{"formula": "CaHSBr", "sg": "#186", "xc": "HSE06", "computed largest spacing between adjacent energy levels near the Fermi level [eV]": 5.358, "computed gap between the highest occupied and lowest unoccupied levels [eV]": 5.358}
{"formula": "stannite-type HgCu2GeS4", "case": "tellurium dopant on a copper site, 1 in 10", "xc": "HSE06", "computed largest spacing between adjacent energy levels near the Fermi level [eV]": 0.603, "computed gap between the highest occupied and lowest unoccupied levels [eV]": 0.000, "measured": "undoped HgCu2GeS4 (high-temperature orthorhombic, Pmn21): band gap 1.6 eV"}
{"formula": "distrontium stannate (Sr2SnO4)", "sg": "#138", "case": "zirconium dopant on a tin site, 1 in 4", "xc": "r²SCAN+rVV10", "computed largest spacing between adjacent energy levels near the Fermi level [eV]": 3.864, "computed gap between the highest occupied and lowest unoccupied levels [eV]": 3.864, "measured": "undoped Sr2SnO4 (Cmce): optical gap 4.6 eV (roughly, at an unstated temperature, by optical absorption)"}
{"formula": "Ga3Al2PAs4", "sg": "P1", "case": "neutral As vacancy (site 1 of 4), 30-atom cell", "xc": "HSE06", "remark": "doubtful: a hybrid seldom loses a moment, so this one has probably kept a false state from its start", "computed largest spacing between adjacent energy levels near the Fermi level [eV]": 0.814, "computed gap between the highest occupied and lowest unoccupied levels [eV]": 0.000, "net spin magnetization integrated over the cell [μB]": 0.000, "largest local magnetic moment (spin contribution) [μB]": 0.000}
{"formula": "rhodium(III) fluoride (RhF3)", "sg": "#227", "case": "oxygen dopant on a fluorine site, 8.33% O", "xc": "mTASK", "computed largest spacing between adjacent energy levels near the Fermi level [eV]": 1.136, "computed gap between the highest occupied and lowest unoccupied levels [eV]": 1.136}